Computed values

- monoclinic Ag1 Mo1 O6 P1 (#14), Ta_Mo, site multiplicity 4, Wyckoff letter e, coordinates 0.38 0.6 0.13: DD-RSH-CAM (−1/0) charge transition level above the VBM 2.02 eV, (−1/0) charge transition level below the CBM 2.81 eV
- rhombohedral ScCuO2, (11-20) plane strained biaxially by +1.5%: HSE06 hybrid DFT lowest ω_opt(Γ) (< 0 if imaginary) 139.0 cm^-1
- Ba3Au2Al4 (C2/m): r2SCAN meta-GGA maximum ρλ over the transport axes 50.5 ×10⁻¹⁶ Ω m²
- orthorhombic C12H24Si3 (#43): r2SCAN+rVV10 bulk modulus B 9 GPa
- 9R-BaRuO3 (R-3m), (10-11) surface, ending in Ba over O, from the bulk band edges: HSE06 hybrid DFT surface IP 4.32 eV
- tetragonal Mg4 Zr5 (#139), (100) surface plane, 9.4 Å thick: HSE06 hybrid DFT workfunction 3.32 eV
- tetragonal Mn1 Sb2 Sr1 (#129): LAK largest local magnetic moment (spin contribution) 4.149 μ_B; vs experimental value: Mn1 Sb2 Sr1 (orthorhombic Pnma): ordered moment 3.8 μB (for Mn, neutron diffraction)
- triclinic C6H8Cl6Cu2N4 (#2), (001) plane strained biaxially by -0.8%: rVV10 (remark: not the ground state) magnetization M 0.08 μB/atom
- monoclinic In1 Ir1 O6 Sr2 (#12): PBEsol+U static ε_r 21.7
- tetragonal Ga1 Sb3 Ti2 (#115): r2SCAN meta-GGA elastic stiffness C11 185 GPa, elastic stiffness C12 64.3 GPa, elastic stiffness C13 46.0 GPa, elastic stiffness C33 199 GPa, elastic stiffness C44 66.1 GPa, elastic stiffness C66 98.6 GPa
- rhombohedral F6 Sr1 Ta1 (#166): r2SCAN meta-GGA closest Ta–F contact distance 1.98 Å, closest Sr–F contact distance 2.41 Å
- tetragonal Hf2 Nb1 Ru3 (#123): r2SCAN meta-GGA closest Nb–Ru contact distance 2.76 Å, closest Hf–Ru contact distance 2.78 Å
- ZrCuSiAs-type LaZnAsO (P4/nmm): DD-r2SCANH calculated maximum bandgap in the neighbourhood of the Fermi energy 1.532 eV, calculated ε(lowest unoccupied) − ε(highest occupied) 1.532 eV; vs experimental value: optical gap 1.5 eV (direct allowed; weak absorption tail below 3 eV, assigned with bulk data and calculations, optical absorption)
- trigonal Au5 In2 Sn2 (#164): GGA-PBEsol lattice parameter a 4.304 Å, ρ 12.54 g/cc, average distance from each atom to its closest neighbor 2.807 Å, minimum distance from Au to its nearest neighbors 2.749 Å, first-shell Au bond distance (max.) 2.865 Å
- rhombohedral Cl3 Ge1 H4 N1 (#146), at 2 gigapascals: rVV10 (remark: without LO-TO splitting) ω_max(Γ) 3270 cm^-1
- tetragonal Bi2 Ca4 Te1 (#122), p-type conduction: HSE06+SOC S at carrier concentration 1e+18 cm⁻³ and T = 300 K 317 μV K⁻¹, S at carrier concentration 1e+19 cm⁻³ and T = 300 K 154 μV K⁻¹, S at carrier concentration 1e+20 cm⁻³ and T = 300 K 65 μV K⁻¹